Calculated properties

Crystal; Space group; Case; Method; Remark; Result; measured
La2Rh2Cu; Immm; -; r2SCAN; -; "interband contribution to ε2 at 0.5 eV 20; interband contribution to ε2 at 0.75 eV 34; interband contribution to ε2 at 1 eV 36; interband contribution to ε2 at 1.25 eV 23; interband contribution to ε2 at 1.5 eV 21; interband contribution to ε2 at 2 eV 19"; -
4H-SZn; P63mc, hexagonal; at 7.5 GPa; vdW-DF2; -; cell volume per atom 20 Å³ per atom; SZn (4-layer polytype, P63mc) at ambient pressure: volume = 19.81 Å³/atom (diffraction)
orthorhombic Nb12Zn3Al intermetallic; Pmmm, orthorhombic; -; r2SCAN; -; "reflectance at 450 nm 58 %; reflectance at 550 nm 60 %; reflectance at 633 nm 63 %; reflectance at 650 nm 63 %"; -
orthorhombic calcium neptunium oxide Ca2NpO5; Cmcm, orthorhombic; -; r2SCAN; -; hole effective mass along a 12 m_0; -
film of Rh2O3(100) on Rb2PtC2(10-10); -; -; r2SCAN+rVV10; -; "work of separation W_sep 0.59 J/m2; shortest film–substrate distance 2.71 angstrom; interface dipole potential 2.16 eV"; -
trigonal B2O6Rb3Sm; P-3m1, trigonal; -; r2SCAN shifted to the HSE06 gap; -; "refractive index perpendicular to the c axis at 589 nm 1.68; n (E ∥ c, λ = 589 nm) 1.64"; -
YGaS3; Ama2; Zr on Y's site; r2SCAN+rVV10 with HSE06 band edges; further charges may be stable; photoluminescence linewidth at room temperature for recombination of a valence-band hole with the defect in charge state 0 0.33 eV; -
trigonal bismuth iodide BiI3; P-31m, trigonal; Bi self-interstitial, in equilibrium with the phases into which the crystal would decompose; r2SCAN+rVV10 with HSE06 band edges; further charges may be stable; energy of defect formation with the Fermi level at the gap centre 0.77 eV; -
triclinic C12H2AgBr2N4; P-1, triclinic; hole-type charge carriers; HSE06 + spin-orbit coupling; -; "thermoelectric power at 900 K and a carrier density of 1e+18 cm⁻³ 54 μV/K; thermoelectric power at 900 K and a carrier density of 1e+19 cm⁻³ 113 μV/K; thermoelectric power at 900 K and a carrier density of 1e+20 cm⁻³ 265 μV/K; thermoelectric power at 900 K and a carrier density of 1e+21 cm⁻³ 87 μV/K"; -
monoclinic strontium copper indium sulfide SrCuInS3; P21/m, monoclinic; vanadium replacing Cu; r2SCAN with HSE06 band edges; -; "(-/2-) defect level above the top of the valence band 1.63 eV; (-/2-) defect level below the bottom of the conduction band 0.04 eV"; -
hexagonal Ti2Sn intermetallic; P63/mmc, hexagonal; +2.4% biaxial strain in the (10-10) plane; LDA; -; theoretical band gap Eg 0.0 eV; -
monoclinic potassium scandium uranium telluride K2ScUTe4; P2/m, monoclinic; -; r2SCAN+rVV10; -; electron effective mass m* 0.54 m_0; -
Bi2Se2S; R-3m; at 300 K; r2SCAN+rVV10; -; "median heat-carrier speed in the least thermally conductive direction 1.3 km s⁻¹; median heat-carrier lifetime in the least thermally conductive direction 87 ps"; -
monoclinic Cl6MnTe; C2/m, monoclinic; -; r2SCAN+U+rVV10; -; "3d-projected electron count per Mn site in the occupied bands 5.2; normalized first moment of the occupied Mn 3d projected density of states about the VBM -2.73 eV; 5s-projected electron count per Te site in the occupied bands 2.0; normalized first moment of the occupied Te 5s projected density of states about the VBM -10.52 eV; 5p-projected electron count per Te site in the occupied bands 2.6; 3p-projected electron count per Cl site in the occupied bands 5.4"; -
monoclinic OP2S3Sc6; C2/m, monoclinic; -; r2SCAN; -; K0 104 GPa; -
Sb2TeSe2; R3m; -; r2SCAN+rVV10; -; formation energy from the elements -0.2 eV atom⁻¹; -